Computed values

C₇H₄Cl₄FGaO [P2₁/m]
functional: r2SCAN+rVV10
electron effective mass along a direction 7° from the reciprocal axis c*: 2.2 m_0
electron effective mass along b: 6.5 m_0
conduction-band effective mass at 7° from the a axis: 6.5 m_0

BeZn₄Se₅ [I-4]
functional: PET-OMAD-S (machine-learned potential)
c44: 43.13 GPa
Poisson's ratio from the Hill-averaged bulk and shear moduli: 0.288
polycrystalline longitudinal elastic wave velocity v_l: 4.523 km/s
shear sound speed (polycrystalline): 2.467 km/s
Debye temperature (elastic): 296.3 K

LaYO₂Se [P2₁/m]
functional: r²SCAN
atomic volume: 20.3 Å3/atom

TiOI [Pmmn]
functional: r2SCAN+U+rVV10
electron effective mass along b: 0.58 m_0
effective mass of electrons along the crystallographic a axis: 1.8 m_0

Pb3Sb2S4Te2 [R-3m]
functional: HSE06
remark: doubtful: it includes the strain energy of another functional's geometry
ΔH_f: -0.38 eV/atom

RhPd₂Zn₃Ga₃ [P-62m]
functional: r²SCAN
absorptive part of the interband relative permittivity at 0.5 eV: 96
absorptive part of the interband relative permittivity at 0.75 eV: 49
absorptive part of the interband relative permittivity at 1 eV: 26
absorptive part of the interband relative permittivity at 1.25 eV: 22
absorptive part of the interband relative permittivity at 1.5 eV: 18
absorptive part of the interband relative permittivity at 2 eV: 16

FrRb₃I₄ [Cmmm]
functional: r2SCAN+rVV10
main component V_zz of the EFG tensor at Fr: 3.07 ×10²¹ V/m²
quadrupole asymmetry parameter for francium: 0.83

Sr₂BiAs₂ [P4/mbm]
functional: r2SCAN+rVV10
D(E_F) with spin-orbit interaction: 0.60 per eV per atom

Ba₂CoUO₆ [Fm-3m]
functional: r2SCAN+U
bulk modulus B: 122 GPa

CeNbO₄ [C2/c]
functional: r2SCAN+U
2p orbital population per O atom (occupied states): 4.8
DOS-weighted average of E − E_VBM over occupied O 2p states: -4.80 eV

La₃CuAg [Cmcm]
functional: r²SCAN
ΔH_f: -0.14 eV/atom

MgB₄ [Pnma], biaxially strained by +2.4% in the (001) plane
functional: r2SCANh
computed energy band gap: 0.68 eV

cubic Ag₂O, Li_{Ag}, atomic chemical potentials pinned by the products of host decomposition
functional: r2SCAN with HSE06 band edges
formation energy at the VBM for charge state 0: 0.47 eV

Ge₂O₃F₂ [P-1], (110) face, outermost layer O, subsurface F (out of GeF), half a plane of F, Ge (out of GeF), Ge, O and O
functional: r²SCAN
directionally averaged tensile surface stress: -1.6 N/m

Sc₅CuS₈ [F-43m]
functional: HSE06
cell parameter a: 10.60 Å
mass density: 3.040 g/cm³
average nearest-neighbor distance: 2.451 Å
average distance between S and its 4 nearest neighbours: 2.542 Å

Th2Re2Si2C [C2/m], electrons
functional: HSE06 + spin-orbit coupling
S at carrier concentration 1e+18 cm⁻³ and T = 600 K: -17 uV/K
S at carrier concentration 1e+19 cm⁻³ and T = 600 K: -18 uV/K
S at carrier concentration 1e+20 cm⁻³ and T = 600 K: -23 uV/K
S at carrier concentration 1e+21 cm⁻³ and T = 600 K: -45 uV/K

CaGeN₂ [I-42d]
functional: r²SCAN
Δa/a_0 in percent at a ΔV/V_0 of 1%: 0.08
Δc/c (%) per 1% ΔV/V: 0.85

Zr₃NbFe₈ [R3m]
functional: r²SCAN
avg. Bader vol. (Zr): 14.2 Å3
avg. Bader vol. (Nb): 16.3 Å3
avg. Bader vol. (Fe): 14.5 Å3

Mn₂CoIr [I-4m2]
functional: r²SCAN
absorption cross section per particle volume (C_abs/V) for a small sphere immersed in water, 400 to 700 nm: 10 μm²/μm³
absorption cross section per particle volume (C_abs/V) for a small sphere immersed in water, 700 to 1350 nm: 3.3 μm²/μm³

Li₆Ac₂O₅(O₂) [P-1]
functional: r²SCAN
effective hole mass 13° away from the [111] direction: 0.79 m_0
effective hole mass 15° away from the [1−11] direction: 3.9 m_0
hole effective mass at 25° from the normal to the bc plane: 15 m_0

TaCrP [Pnma]
functional: PBEsol
ρ (I ∥ a) at 300 K: 56 micro-ohm cm
electrical resistivity along the b axis at 300 K: 69 micro-ohm cm
resistivity ρ_c at T = 300 K: 67 micro-ohm cm

NiAs-type TiSb
functional: r²SCAN
atomic volume: 22.1 Å3/atom
experimental value: volume 22.91 Å³/atom (diffraction)

BAl₅N₄P₂ [P3m1]
functional: PET-MAD-S 1.6 (machine-learned potential)
ΔH_f: -1.07 eV/atom

LiSrScF₆ [P-31c]
functional: r²SCAN
avg. Bader vol. (Li): 2.9 Å3
avg. Bader vol. (Sr): 17.6 Å3
avg. Bader vol. (Sc): 8.1 Å3
avg. Bader vol. (F): 16.3 Å3

CuBe₂GaTe₄ [I-42m]
functional: Boltzmann equation in r2SCAN+rVV10
relative coherence contribution to the lattice thermal conductivity at 300 K (dispersion-corrected r2SCAN): 0.32 %
highest-to-lowest directional ratio of lattice thermal conductivity κ_l at 300 K obtained by solving the BTE with r2SCAN force constants: 1.19
smallest eigenvalue of the κ_L tensor at 300 K (r2SCAN-BTE): 18.94 W/m·K
mean phonon Γ/ω (r2SCAN+vdW, 300 K): 0.6 %
Tr(κ_L)/3 at 300 K from DFT (r2SCAN) and the Boltzmann transport equation: 21.37 W/m·K

Sc₂RhPd [Fm-3m]
functional: r²SCAN
CIELAB lightness: 73
colour parameter a*: 4
CIELAB b*: 22
C* value in CIELAB color space: 22

ZnMn4S2Te3 [R3m]
functional: PBEsol
magnetic moment per atom: 1.90 μB/atom

CdTe [P63mc], (11-22) surface
functional: r²SCAN
surface energy γ: 0.35 J m⁻²

a-In₂O₃, Fᵢ, averaged over sites
functional: HSE06
remark: this method failed its lab check; a learned potential made the glass
acceptor ionization energy (0/-1): 1.05 eV
(0/-1) thermodynamic transition level below the conduction band edge: 1.08 eV

K₂SnO₃ [Pnma]
functional: r²SCAN
mass density: 3.88 g/cm³
energy above the lowest-energy combination of other phases: -22 meV/atom
cohesive energy: 4.03 eV/atom
experimental value: density 3.83 g/cm³ (X-ray density, X-ray diffraction)

alpha-CaF₂, Hᵢ–V_{F} center
functional: HSE06
magnetic moment (q = +2): 0 μB

ZnNiAu₂O₆ [C2/c]
functional: r2SCAN+U
resistivity–mean free path product along the worst axis: 58.7 ×10⁻¹⁶ Ω m²
transport spin polarization P_t: 100 %